AgTi4 (I4/mmm, #139) / EAM (force field) / volume: 17.9 Å3/atom
Ti2Au6In (C2/m, #12) / DFT (r2SCAN) / Drude plasma frequency: 2.84 eV / root-mean-square Fermi velocity: 3.87 ×10⁵ m/s / product of electrical resistivity ρ and carrier mean free path λ: 24.7 ×10⁻¹⁶ Ω m² / minimum plasma energy ħω_p: 2.45 eV / plasma frequency along the direction where it is highest: 3.21 eV / best-axis ρλ: 19.3 ×10⁻¹⁶ Ω m²
CoGaTaS5 (C2/m, #12) / r2SCAN+rVV10 / volume: 18.1 Å3/atom
Cs3Sr2F7 (I4/mmm, #139) / DFT (r2SCAN) / energy above the ground-state hull: 18 meV per atom / cohesive energy per atom: 4.51 eV/atom / mass density: 4.27 g/cm³
Fr2PdH6 (Fm-3m), at 4 GPa / r2SCAN+SOC / volume: 17.5 Å3/atom
PuBr3-type DyCl3, negative charge carriers (e⁻) / hybrid DFT (HSE06) / S (900 K, doping 1e+18 cm⁻³): -651 μV K⁻¹ / S (900 K, doping 1e+19 cm⁻³): -453 μV K⁻¹ / S (900 K, doping 1e+20 cm⁻³): -260 μV K⁻¹ / S (900 K, doping 1e+21 cm⁻³): -102 μV K⁻¹
Ba2ZnO3 (Immm, #71), uniaxial strain ε = +1% along [100] / GLLB-SC / calculated smallest direct gap: 2.990 eV
Ga2GeO5 (Pnnm, #58), V_O defect, at (x, y, z) = (0.07, 0.14, 0), Wyckoff 4g / hybrid DFT (HSE06) (remark: further charges may be stable; The perfect crystal gains by a distortion that a defect or a carrier set off in another calculation, so it is probably unstable at 0 K, and these numbers are for the undistorted form) / (0/+2) charge transition level above the VBM: 3.40 eV / (0/+2) charge transition level below the CBM: 1.08 eV
BaTiN2 (P4/nmm, #129) / optPBE-vdW / lowest optical-branch frequency at the BZ center (negative for an imaginary mode): 80.02 1/cm
PdAuIn2(110) surface (P4/mmm, #123), thickness t = 4.7 Å / DFT (r2SCAN) (remark: doubtful: the k-mesh, or the interpolation on it, may be too coarse) / DOS near EF (about ±0.2 eV): 0.279 states/eV per atom
anatase (TiO2), +1.5% strain along the [110] axis, no transverse cell relaxation / HSE06+BSE / binding energy E_bind of the lowest momentum-direct exciton: 0.364 eV / optical gap (lowest bright exciton): 3.532 eV / n at 589 nm including e–h interaction: 2.591 [measured: TiO2 (I41/amd): exciton binding 0.18 eV (for the direct exciton, relative to the direct gap, at 20 K, by photoemission and ellipsometry, on an n-doped single crystal); unstrained TiO2 (anatase, I41/amd): refractive index 2.52 (powder, pigment)]
C10H10F2N6O6 (P21/c, #14) / r2SCAN+rVV10 / energy above the ground-state hull: 161 meV per atom / cohesive energy per atom: 4.95 eV/atom / mass density: 1.91 g/cm³
NiAs-type IrSn(10-11) surface (P63/mmc, #194), terminated by half a layer of Ir over Sn / DFT (r2SCAN) / mean in-plane tensile surface stress: 0.7 N/m
CsGdMgTe3 (Cmcm, #63) / r2SCAN+rVV10 / mean combined spin moment of each Gd atom and the polarization it induces: 7 μB
Ga8Sb3Se8 (P-3, #147) / r2SCAN+D4 / net spin moment: 0.00 μ_B/atom
Y5NiPb3 (P63/mcm, #193) / DFT (r2SCAN) / average QTAIM atomic volume of Y: 18.0 Å3 / average QTAIM atomic volume of Ni: 25.1 Å3 / average QTAIM atomic volume of Pb: 42.6 Å3